crystal & symmetry & case & theory & remark & result & expt. \\
\hline
monoclinic MgSn₂I₆ & C2/m & - & rev-vdW-DF2 & - & atomic volume 39.0 Å³/atom & - \\
tetragonal BaZnP₂ & I4/mmm & - & DFT (r2SCAN) & - & minimum Zn–P interatomic distance 2.45 Å; P–P nearest-neighbor distance 2.80 Å; minimum Ba–P interatomic distance 3.25 Å & - \\
hexagonal CaYPd₄In₂ & P-6m2 & - & DFT (r2SCAN) & - & ε″ (interband, 0.5 eV) 92; ε″ (interband, 0.75 eV) 35; ε″ (interband, 1 eV) 15; ε″ (interband, 1.25 eV) 10; ε″ (interband, 1.5 eV) 11; ε″ (interband, 2 eV) 7.7 & - \\
orthorhombic Cs₂LiTaO₄ & Pca2₁ & - & r²SCANh & - & calculated smallest direct gap 5.89 eV; crystallographic density D_x 5.54 g/cm^3; formation energy with respect to competing phases 37 meV atom⁻¹ & - \\
trigonal ordered In₀.₅Ga₀.₅Se₀.₂₅Te₀.₇₅ & P3m1 & neutral Se vacancy (V_Se), 32 atoms per supercell & HSE06+D3(BJ) & - & calculated width of the largest electronic gap close to E_F 0.518 eV; calculated highest occupied to lowest unoccupied eigenvalue gap 0.518 eV & - \\
tetragonal CaLaS₂ & P4/mmm & - & DFT-PBEsol & - & atomic volume 23.6 Å³/atom & - \\
orthorhombic TiWGe₂Si₂ & F222 & - & DFT-PBEsol & - & frequency of the lowest Γ-point optical mode (negative values denote imaginary frequencies) 129.5 1/cm; dimensionless electron–phonon coupling λ_el-ph 0.456; electronic mean free path at T = 300 K 5.473 nm & - \\
orthorhombic potassium triniobate (KNb₃O₈) & Cmcm & O vacancy (V_O), crystallographic site 8f, atomic coordinates (0, 0.3, 0.59) & hybrid DFT (HSE06) & further charges may be stable & (2+/0) level relative to the valence band maximum 3.77 eV; (2+/0) level's depth below the conduction band minimum 0.35 eV & - \\
NbCoAuZn & P4mm & - & DFT (r2SCAN) & - & V_zz at the Zn nucleus -0.46 ×10²¹ V/m²; asymmetry parameter of the electric field gradient at Zn 0.00; absolute value of eQV_zz/h at the zinc nucleus 1.35 MHz; maximum zinc nuclear quadrupole resonance (NQR) frequency 0.405 MHz & - \\
orthorhombic zinc pyroarsenate (Zn₂As₂O₇) & Fdd2 & - & DFT (r2SCAN) & - & crystallographic density D_x 4.85 g/cm^3; formation energy with respect to competing phases 3 meV atom⁻¹; cohesive energy of the solid 4.08 eV/atom & - \\
tetragonal lanthanum oxychloride & P4/nmm & - & optB86b-vdW & - & formation energy per atom -3.41 eV/atom & formation enthalpy -1014 kJ/mol (powder, average of published experimental values) \\
rhombohedral HgGa₄P₄Se & R3m & - & HSE06 + spin-orbit coupling & - & n_i(900 K) 2.4e+15 cm^-3 & - \\